Laboratory data

In the laboratory, EuCuBi (P63/mmc, hexagonal ZrBeSi-type, in the basal plane, 300 K) shows a resistivity of 123 μΩ cm.

According to lab measurements, Ti4Co2O (Fd-3m, 300 K) has a resistivity of 66 μΩ cm.

In the laboratory, Sr(ZnGe)2 (I4/mmm, in the basal plane, 295 K) shows a resistivity of 54 μΩ cm.